Simulation summary

When WB2 (P63/mmc) is measured, the resistivity is 23.49 μΩ cm (polycrystal, 295 K, four-point probe). We ran the Boltzmann equation for a metal (on r²SCAN's electron-phonon coupling, with PBEsol's spin-orbit correction) on hP12-tungsten diboride and found that its r2SCAN electron mean free path at room temperature, including any spin-orbit correction is 9.8 nm, its electron-phonon resistivity ρ_e-ph at room temperature is 12.45 μΩ·cm, its electron Drude lifetime τ_D at room temperature from r2SCAN, with spin–orbit correction if any is 12.9 fs, its maximum-to-minimum directional resistivity ratio from r2SCAN with any spin-orbit coupling correction is 1.89 and its phonon-limited resistivity at room temperature along the most conductive direction (r2SCAN, with any spin-orbit correction) is 8.54 μΩ·cm.

When Zn4Ag7Mg (P-1, no. 2) is calculated with r2SCAN, the density of states at the Fermi level is 0.24 per eV per atom.

When Rh3CoSe8 (R-3m, no. 166) is calculated with HSE06 (remark: doubtful: it includes the strain energy of another functional's geometry), the formation energy per atom is -0.36 eV per atom.

When holes in Zr3Ni4Bi2Sb2 (I-42m) is calculated with HSE06 with spin–orbit coupling, the 300 K Seebeck coefficient when doped to 1e+18 carriers per cubic centimeter is 530 uV/K, the 300 K Seebeck coefficient when doped to 1e+19 carriers per cubic centimeter is 332 uV/K, the 300 K Seebeck coefficient when doped to 1e+20 carriers per cubic centimeter is 140 uV/K and the 300 K Seebeck coefficient when doped to 1e+21 carriers per cubic centimeter is 42 uV/K.